## dicesium cerium hexachloride in Fm-3m, no. 225
r2SCAN+rVV10 results
net magnetic moment: 0.0 μB/atom

## Na$_3$Sr$_9$P$_7$ in P$\bar{6}$
HSE results
theoretical least direct gap: 1.77 eV

## Li$_2$HfO$_3$ in C2/c
HSE results
formation energy: -2.9 eV/atom
measured: formation enthalpy -1774 kJ/mol, or -3.0644 eV/atom (monoclinic, 298 K)

## K$_2$PdH$_4$ in I4/mmm
r2SCAN+rVV10 results
volume: 18 Å³/atom

## layered lithium cobalt dioxide in R-3m, no. 166, -3% (10-10) biaxial strain
GGA-PBEsol results
volume: 8 Å³/atom
measured: unstrained LiCoO2 (R-3m): volume 8.06 Å³/atom (diffraction)

## half-Heusler LiMgAs, under an applied pressure of 5 GPa
LDA+SOC results
mean electron effective mass: 0.29 m_e

## EuBeSiO$_4$ in I$\bar{4}$
the Hubbard-I limit (on PBEsol, with multiplets scaled to measurement) results
f ion's valence in the Hubbard-I limit: 2

## ThIrGe in Amm2
r²SCAN results
volume: 22 Å³/atom

## BaAg$_2$SnSe$_4$ in I222
r2SCAN+rVV10 results
density: 5.88 g/cm³
energy above competing phases: -24 meV/atom
cohesive energy: 3.72 eV/atom
measured: density 5.88 g/cm³ (orthorhombic, X-ray density)

## BaBO$_2$Cl in P2$_1$
HSE results
theoretical band gap: 7.0 eV

## ScGaN$_2$ in P3m1
GGA-PBE results
theoretical smallest direct gap: 2.172 eV

## In2SeS in R3m, sheet, 1 layer
PBE+D3(BJ) results
cleavage energy: 0.3 J/m2